Calculated properties

When BaMoO2F [P4/mmm] is calculated with r2SCAN+U, the ΔEf is -2.72 eV per atom. When a neutral Sn vacancy defect (Vac_Sn) in Sc12Fe6Sn [Im-3] (Sn-rich growth conditions) is calculated with r²SCAN, the formation energy of the unrelaxed defect is 4.21 eV and the ΔM_tot is -1.5 μB. We ran r2SCAN+rVV10 on the tetragonal BaNb4O6(001)/cubic TaN(100) interface and found that its work of separation W_sep is 3.01 J/m², its minimum atom–atom distance between film and substrate is 2.14 angstrom and its ΔΦ (BaNb4O6 relative to TaN) is 0.517 eV. When BaNdGaO4 [P2_12_12_1] is calculated with r²SCAN, the Bader volume averaged over Ba sites is 22.8 Å^3, the Bader volume averaged over Nd sites is 16.1 Å^3, the Bader volume averaged over Ga sites is 8.4 Å^3 and the Bader volume averaged over O sites is 14.1 Å^3. We ran rev-vdW-DF2 on Sc2BiTe [C2/m] and found that its electronic density of states near the Fermi level (within about 0.4 eV) is 0.613 states/eV per atom. We ran r²SCAN on RhPdSi [F-43m] and found that its shear modulus μ is 68 GPa and its tensile modulus is 183 GPa. We ran SCAN on Pb2Si [P3m1] and found that its electronic density of states near the Fermi level (within about 0.2 eV) is 0.181 states/eV per atom. We ran r²SCAN on La8IrAg2 [C2/m] and found that its computed band gap is 0.00 eV. When Zr on Sc's site in ScNbO4 [Pnc2] (in the growth that favours it most) is calculated with r2SCAN with HSE06 band edges (remark: further charges may be stable), the defect formation energy at mid-gap is -1.33 eV. We ran r2SCAN+U on Ni2F5 [C2/m] and found that its CIELAB lightness L* is 46, its a* coordinate in CIELAB color space is 12, its CIELAB b* is 27 and its C* (CIELAB color) is 29. When holes in Cu2Al2SeS3 [C2] is calculated with HSE06+SOC, the thermopower S with 1e+18 carriers/cm³ at 600 K is 678 μV/K, the thermopower S with 1e+19 carriers/cm³ at 600 K is 481 μV/K, the thermopower S with 1e+20 carriers/cm³ at 600 K is 296 μV/K and the thermopower S with 1e+21 carriers/cm³ at 600 K is 158 μV/K. When SrCu2GaAl2 [Cmcm] is calculated with r²SCAN, the 4d-projected local density of states at the Fermi level per eV per strontium atom is 0.28, the 3d-projected local density of states at the Fermi level per eV per copper atom is 0.050, the 4s-projected local density of states at the Fermi level per eV per gallium atom is 0.013, the 4p-projected local density of states at the Fermi level per eV per gallium atom is 0.093 and the 3p-projected local density of states at the Fermi level per eV per aluminum atom is 0.21. When La2Sn [I4/mmm] is calculated with r²SCAN, the Re(ε) at 633 nm is 2.9 and the imaginary part of the dielectric constant at a wavelength of 633 nm is 23. We ran r²SCAN on CeCoIn5 [P4/mmm] and found that its ωp is 2.98 eV, its rms Fermi velocity ⟨v_F²⟩^(1/2) is 4.07 ×10⁵ m/s, its ρ·λ is 24.6 ×10⁻¹⁶ Ω m², its minimum plasma energy ħω_p is 2.74 eV, its maximum plasma frequency is 3.09 eV and its ρ0λ along the best axis is 23.6 ×10⁻¹⁶ Ω m². When CoFeCrO4 [Imma] (at 300 K) is calculated with r2SCAN+U, the lattice component of thermal conductivity (κl) is 28 W/(m·K), the lattice thermal conductivity κ_pure of isotopically pure material is 28 W/(m·K), the lattice thermal conductivity κL for 100 nm grains is 12 W/(m·K), the phonon thermal diffusivity is 9.4 mm²/s, the CV/V is 3.00 MJ/(m³ K) and the mode-heat-capacity-weighted average anharmonic linewidth as a percentage of frequency is 0.82. When the Ge-Mg pair (Ge_Zr–Mg_Zr) in monoclinic ZrO2 is calculated with HSE06, the complex binding energy for (Ge_Zr–Mg_Zr)[2-] from Ge_Zr[0] + Mg_Zr[2-] (energy released on pairing) is 0.23 eV and the complex binding energy for (Ge_Zr–Mg_Zr)[4-] from Ge_Zr[2-] + Mg_Zr[2-] (energy released on pairing) is -0.37 eV. We ran r2SCAN+U on Cu3Co3Te2O12 [I2_13] and found that its electron band mass is 7.10 m_e. When electron transport in Ca2Hf3O8 [C2/m] is calculated with HSE06+SOC, the thermopower S with 1e+18 carriers/cm³ at 600 K is -605 μV/K, the thermopower S with 1e+19 carriers/cm³ at 600 K is -408 μV/K, the thermopower S with 1e+20 carriers/cm³ at 600 K is -220 μV/K and the thermopower S with 1e+21 carriers/cm³ at 600 K is -95 μV/K. When InGa4N5 [Imm2] is calculated with HSE06, the computed band gap is 2.18 eV. In the lab, InGa4N5 (alloy, P63mc) shows a band gap of 2.58 eV (film, 51 nm, band-edge photoluminescence peak). We ran r2SCAN+U on the (102) surface plane of Ge3Mo2O9 [P-1] and found that its γ_surf is 1.34 J/m². When Ge on the Pd site (Ge_Pd) in PdGeS3 [C2/m] is calculated with r2SCAN+rVV10 with HSE06 band edges (remark: further charges may be stable), the spectral width of the emission at room temperature (e⁻ capture, initial q = +1) is 0.23 eV. We ran r2SCAN+U on BaTi2Nb2O6 [P4/mmm] and found that its 5d-projected local density of states at the Fermi level per eV per barium atom is 0.008, its 3d-projected local density of states at the Fermi level per eV per titanium atom is 0.33, its 4d-projected local density of states at the Fermi level per eV per niobium atom is 0.36 and its 2p-projected local density of states at the Fermi level per eV per oxygen atom is 0.027. When IrGa3 [P4_2/mnm] is calculated with HSE06+SOC, the intrinsic carrier concentration at room temperature is 1.7e+19 cm^-3, the intrinsic carrier concentration at 600 K is 4.6e+19 cm^-3 and the intrinsic carrier concentration at 900 K is 9.7e+19 cm^-3. We ran derived from HSE06, and from the study of doping limits (r2SCAN, against HSE06's band edges) on Zn2AlO2N [Pca2_1] and found that its separation of the n-type and p-type Fermi-level pinning energies is 0.77 eV. When monolayer WSi2N4 on CuZn(110) is calculated with r2SCAN+rVV10, the unrelaxed W_sep is 0.348 J/m², the interlayer distance is 3.42 angstrom, the contact work function is 4.859 eV and the vacuum-level shift ΔE_vac upon sheet adsorption is -0.528 eV. When LiScPuCl6 [P-31c] is calculated with r2SCAN+rVV10, the N(EF) including spin-orbit coupling is 0.59 per eV per atom. When Nb4Zn3 [P6/mmm] is calculated with PBEsol, the volumetric mass density is 8.577 g cm⁻³, the mean nearest-neighbor separation is 2.581 angstrom, the a-axis length is 5.022 angstrom, the cell length c is 5.033 angstrom and the mean distance between the zinc site and the 12 closest atoms is 2.753 angstrom. When electron transport in Ag2AlBO4 [I-4] is calculated with HSE06+SOC, the thermopower S with 1e+18 carriers/cm³ at 600 K is -469 μV/K, the thermopower S with 1e+19 carriers/cm³ at 600 K is -274 μV/K and the thermopower S with 1e+20 carriers/cm³ at 600 K is -107 μV/K. We ran r²SCAN on Ta3B2 [P4/mbm] and found that its average on-site force constant of Ta is 336 N/m and its average on-site force constant of B is 185 N/m. When antiperovskite La3SnN is calculated with r2SCAN+rVV10, the interband ε2 at 0.5 eV is 11, the interband ε2 at 0.75 eV is 23, the interband ε2 at 1 eV is 22, the interband ε2 at 1.25 eV is 18, the interband ε2 at 1.5 eV is 8.4 and the interband ε2 at 2 eV is 13. When Mg3BeAl8O16 [P63mc] is calculated with r²SCAN, the K0 is 204 GPa. When Ca8InGa2 [C2/m] is calculated with r²SCAN, the Vzz at the Ga nucleus is -3.38 ×10²¹ V/m², the gallium electric field gradient (EFG) asymmetry parameter is 0.75, the unsigned quadrupole coupling constant (QCC) of Ga is 14.0 MHz and the highest Ga NQR frequency is 7.61 MHz.